Computed values

[DFT-r2SCAN] orthorhombic samarium iridium silicide (Sm3Ir2Si2) [Cmcm]: unscreened plasma energy of free electrons = 2.69 eV, least unscreened plasma energy over polarisations = 1.85 eV, lowest plasmon = 15.72 eV, sunlight absorbed by an opaque piece = 48 %, daylight through a 10 nm film = 27 %, width of hyperbolic range = 0.00 eV
[r2SCAN with HSE06 band edges] stannite CuZn2InS4 [I-42m], Li-for-Zn substitution (LiZn) (remark: further charges may be stable): transition level above valence band (0/-1) = 0.40 eV, transition level below conduction band (0/-1) = 1.65 eV
[DFT-HSE06] AgIn0.5Ga0.5Se2 [I-42d], random alloy: theoretical band gap with spin-orbit coupling = 1.11 eV, theoretical gap bowing = 0.14 eV; vs lab value: undoped AgIn0.5Ga0.5Se2 (alloy, I-42d): band gap 1.4 eV (optical transmission edge)
[DFT-HSE06] tetragonal P4O6S4 [I-4c2]: theoretical band gap = 5.2 eV
[DFT-r2SCAN] monoclinic yttrium gold silicide (Y3Au7Si4) [C2/m]: reflectance (450 nm) = 52 %, reflectance (550 nm) = 54 %, reflectance (633 nm) = 54 %, reflectance (650 nm) = 54 %
[DFT-r2SCAN] monoclinic BaCl2·2H2O [P2_1/c]: energy of formation = -1.7 eV/atom; vs lab value: formation enthalpy -1461.7 kJ/mol for BaCl2(H2O)2 (298.15 K)
[r2SCAN with hybrid band edges] a-Zr0.9La0.1O1.95/GaN heterojunction (remark: a learned potential made the glass; this method failed a lab check: barrier for electrons): electron barrier = 1.278 eV
[DFT-r2SCAN] orthorhombic lanthanum manganese rhodium silicide (La2MnRhSi4) [Amm2]: electrons per atom (filled shells, Rh 4d) = 8.4, band centre from the Fermi level (filled shells, Rh 4d) = -2.99 eV, electrons per atom (filled shells, Si 3p) = 2.9, band centre from the Fermi level (filled shells, Si 3p) = -3.51 eV